VCo6Si (P4/mmm) by DFT (r2SCAN) => energy above hull 148 meV/atom, cohesive energy 4.80 eV/atom, states at Fermi level 0.96 per eV per atom, unenhanced Sommerfeld coefficient 18.00 mJ/(mol K²), density 8.27 g/cm³
Ca3PdIn3Ge2 (P-62m) by DFT (r2SCAN) => energy above hull 0.0 meV/atom, cohesive energy 3.52 eV/atom, states at Fermi level 0.25 per eV per atom, unenhanced Sommerfeld coefficient 5.31 mJ/(mol K²), density 5.75 g/cm³
MAB phase manganese aluminium boride (Mn2AlB2) by DFT (r2SCAN) => volume at 300 K 9.76 Å³/atom, density at 300 K 5.39 g/cm³, static bulk modulus 129 GPa, bulk modulus at 0 K 124 GPa, bulk modulus at 300 K 122 GPa, heat capacity at constant pressure at 300 K 95.5 J/(mol K); vs measured: volume 9.35 Å³/atom (diffraction)
non-crystalline Ge0.85Al0.1La0.05O1.925 by r2SCAN+rVV10 (remark: a learned potential made the glass) => vibrational entropy at 300 K 2.31 k_B per atom, zero-point energy 78.8 meV/atom
MnFe8 (I4/mmm) by DFT (r2SCAN) => energy above hull 47 meV/atom, cohesive energy 4.46 eV/atom, states at Fermi level 0.70 per eV per atom, unenhanced Sommerfeld coefficient 14.94 mJ/(mol K²), density 7.79 g/cm³
Co3Ru (P63/mmc) by DFT (r2SCAN) => energy above hull 173 meV/atom, cohesive energy 4.95 eV/atom, states at Fermi level 1.08 per eV per atom, unenhanced Sommerfeld coefficient 10.16 mJ/(mol K²), density 9.92 g/cm³
TiRuAl2 (P4/mmm) by DFT-PBEsol => lowest optical phonon at the zone centre (negative if imaginary) 177.6 cm⁻¹, mean linear thermal expansion coefficient at 300 K 7.861 10⁻⁶/K, mean Grüneisen parameter at 300 K 1.358, heat capacity at constant pressure at 300 K 91.96 J/(mol K), entropy at 298.15 K 102.48 J/(mol K)
La3MnCo8 (R3m) by DFT (r2SCAN) => energy above hull 147 meV/atom, cohesive energy 4.33 eV/atom, states at Fermi level 0.77 per eV per atom, unenhanced Sommerfeld coefficient 21.6 mJ/(mol K²), density 8.22 g/cm³
CaLaAsTe (R3m) by DFT (r2SCAN) => entropy at 298.15 K 158.84 J/(mol K)
AgCo4Ni3 (P3m1), -1.5% biaxial strain in the (0001) plane by PBEsol+DMFT => electronic heat capacity coefficient γ 86.32 mJ/(mol K²)
Sr4RhAg2 (C2/m) by DFT (r2SCAN) => energy above hull 46 meV/atom, cohesive energy 2.83 eV/atom, states at Fermi level 0.56 per eV per atom, unenhanced Sommerfeld coefficient 9.24 mJ/(mol K²), density 4.71 g/cm³
Ti2Zn3 (P4/m) by DFT (r2SCAN) => energy above hull 66 meV/atom, cohesive energy 2.97 eV/atom, states at Fermi level 0.54 per eV per atom, unenhanced Sommerfeld coefficient 6.35 mJ/(mol K²), density 6.41 g/cm³
NiWP2 (P6_3/mmc) by PBEsol+DMFT => electronic heat capacity coefficient γ 2.484 mJ/(mol K²)
YRh4Ge2 (Pnma) by DFT (r2SCAN) => energy above hull 0.0 meV/atom, cohesive energy 5.60 eV/atom, states at Fermi level 0.37 per eV per atom, unenhanced Sommerfeld coefficient 6.16 mJ/(mol K²), density 9.86 g/cm³
La2CoAlO6 (R-3) by r2SCAN+U => isochoric heat capacity (50 K) 26 J/(mol K), isochoric heat capacity (100 K) 74 J/(mol K), isochoric heat capacity (200 K) 150 J/(mol K), isochoric heat capacity (298 K) 191 J/(mol K), isochoric heat capacity (600 K) 232 J/(mol K), isochoric heat capacity (1000 K) 243 J/(mol K)
CdO (F-43m) by DFT (r2SCAN) => isochoric heat capacity (50 K) 14.2 J/(mol K), isochoric heat capacity (100 K) 23.4 J/(mol K), isochoric heat capacity (200 K) 36.4 J/(mol K), isochoric heat capacity (298 K) 42.4 J/(mol K), isochoric heat capacity (600 K) 47.8 J/(mol K), isochoric heat capacity (1000 K) 49.2 J/(mol K); vs measured: CdO (rock-salt, Fm-3m): heat capacity 43.6 J/(mol K) (298 K)
Rb2NpO4 (I4/mmm) by harmonic phonons (r2SCAN+U, with PBEsol+U's Born charges) => ratio of the lowest phonon gap's upper edge to its lower (1 if there is no gap) by r2SCAN+U 1.07, zero-point energy by r2SCAN+U 45.9 meV per atom, vibrational entropy at 298 K by r2SCAN+U 207.9 J/(mol K), harmonic heat capacity at 298 K by r2SCAN+U 150.5 J/(mol K)
Ca2IrCuGa (Imm2) by DFT (r2SCAN) => energy above hull 0.0 meV/atom, cohesive energy 4.09 eV/atom, states at Fermi level 0.44 per eV per atom, unenhanced Sommerfeld coefficient 5.15 mJ/(mol K²), density 6.59 g/cm³, formation energy with spin-orbit coupling -0.479 eV/atom
hcp nickel (Ni) (P6_3/mmc), [0001]–[1-100] shear strain: +1.5% by PBEsol+DMFT => electronic heat capacity coefficient γ 28.16 mJ/(mol K²); vs measured: unstrained Ni (Fm-3m): Sommerfeld coefficient 7.28 mJ/(mol K²) (low temperature)
YZrZn10 (Pmmm) by DFT (r2SCAN) => energy above hull 41 meV/atom, cohesive energy 2.31 eV/atom, states at Fermi level 0.30 per eV per atom, unenhanced Sommerfeld coefficient 8.5 mJ/(mol K²), density 7.24 g/cm³
WNbSi2P2 (P4mm) by PBEsol+DMFT => electronic heat capacity coefficient γ 3.378 mJ/(mol K²)
Ca8In2Si (Immm) by DFT (r2SCAN) => energy above hull 78 meV/atom, cohesive energy 2.73 eV/atom, states at Fermi level 0.31 per eV per atom, unenhanced Sommerfeld coefficient 8.1 mJ/(mol K²), density 2.77 g/cm³
Sr2VO4 (I4/mmm), constrained to the Sr2SiO4 lattice by PBEsol+DMFT => electronic heat capacity coefficient γ 27.433 mJ/(mol K²)
Nb4AuC2As (P-6m2) by DFT (r2SCAN) => energy above hull 16 meV/atom, cohesive energy 6.51 eV/atom, states at Fermi level 0.32 per eV per atom, unenhanced Sommerfeld coefficient 6.08 mJ/(mol K²), density 9.42 g/cm³, formation energy with spin-orbit coupling -0.611 eV/atom